orthorhombic La2Co2NiPtAs4 (C222) by PBEsol+DMFT => coefficient of the T-linear term in the electronic heat capacity 66.72 mJ/(mol K²)
orthorhombic Cr3Pd2 (Fmmm) by PBEsol+DMFT => coefficient of the T-linear term in the electronic heat capacity 14.635 mJ/(mol K²)
hexagonal ZrPdNiAl (P-6m2) by PBEsol+DMFT => coefficient of the T-linear term in the electronic heat capacity 7.612 mJ/(mol K²)
rutile VO2 (P42/mnm) by PBEsol+DMFT => coefficient of the T-linear term in the electronic heat capacity 21.351 mJ/(mol K²)
tetragonal PdNi2Ga (P4/mmm) by PBEsol+DMFT => coefficient of the T-linear term in the electronic heat capacity 25.696 mJ/(mol K²)
tetragonal Fe2SnSi (P4/mmm), at the lattice parameters of Fe2GaSi by PBEsol+DMFT => coefficient of the T-linear term in the electronic heat capacity 3.476 mJ/(mol K²)
tetragonal Ta2Co (I4/mcm) by PBEsol+DMFT => coefficient of the T-linear term in the electronic heat capacity 5.739 mJ/(mol K²)
rhombohedral Mo2O3 (R-3c), uniaxial [11-20] strain of +1.5% by PBEsol+DMFT => coefficient of the T-linear term in the electronic heat capacity 1.175 mJ/(mol K²)
tetragonal WMoGe4 (P4/mmm) by PBEsol+DMFT => coefficient of the T-linear term in the electronic heat capacity 3.450 mJ/(mol K²)
tetragonal HfNi4S4 (I-42m), +0.5% biaxial strain parallel to (110) by PBEsol+DMFT => coefficient of the T-linear term in the electronic heat capacity 62.550 mJ/(mol K²)
hexagonal V3N (P-6m2), at the lattice parameters of Mn3N by PBEsol+DMFT => coefficient of the T-linear term in the electronic heat capacity 13.848 mJ/(mol K²)
TiFe3Al2 (P4/mmm), -3.6% biaxial strain in the (001) plane, other dimensions held by PBEsol+DMFT => coefficient of the T-linear term in the electronic heat capacity 26.160 mJ/(mol K²)
tetragonal Ir2Ni2GeSi (P4mm) by PBEsol+DMFT => coefficient of the T-linear term in the electronic heat capacity 16.698 mJ/(mol K²)
LaFeSnN (P4/nmm) by PBEsol+DMFT => coefficient of the T-linear term in the electronic heat capacity 71.28 mJ/(mol K²)
rhombohedral Zr2VMo2 (R-3m), at the lattice parameters of Ti2VMo2 by PBEsol+DMFT => coefficient of the T-linear term in the electronic heat capacity 13.955 mJ/(mol K²)
Fe2C (I4/mcm) by PBEsol+DMFT => coefficient of the T-linear term in the electronic heat capacity 42.21 mJ/(mol K²)
tetragonal Ti4CoCu8Al3 (P4/mmm) by PBEsol+DMFT => coefficient of the T-linear term in the electronic heat capacity 60.70 mJ/(mol K²)
tetragonal Ti3RuPd4 (P4/mmm) by PBEsol+DMFT => coefficient of the T-linear term in the electronic heat capacity 11.888 mJ/(mol K²)
tetragonal FeCo4Ga5 (P4/mmm) by PBEsol+DMFT => coefficient of the T-linear term in the electronic heat capacity 37.95 mJ/(mol K²)
orthorhombic Mn3Cr5Co (Imm2) by PBEsol+DMFT => coefficient of the T-linear term in the electronic heat capacity 67.518 mJ/(mol K²)
Sc3RuPt2 (P-3m1) by PBEsol+DMFT => coefficient of the T-linear term in the electronic heat capacity 8.034 mJ/(mol K²)
Ni3In (Pm-3m), +3% shear strain between [001] and [110] by PBEsol+DMFT => coefficient of the T-linear term in the electronic heat capacity 26.536 mJ/(mol K²); vs experimental value: Ni3In (P63/mmc): Sommerfeld coefficient 51.6 mJ/(mol K²) (with the phonons' share taken from Ni₃Sn, at a low temperature, from the heat capacity, on a sintered polycrystal)
orthorhombic LuNiAl2 (Cmcm) by PBEsol+DMFT => coefficient of the T-linear term in the electronic heat capacity 3.924 mJ/(mol K²)
hexagonal Co3Ni (P-6m2) by PBEsol+DMFT => coefficient of the T-linear term in the electronic heat capacity 54.92 mJ/(mol K²)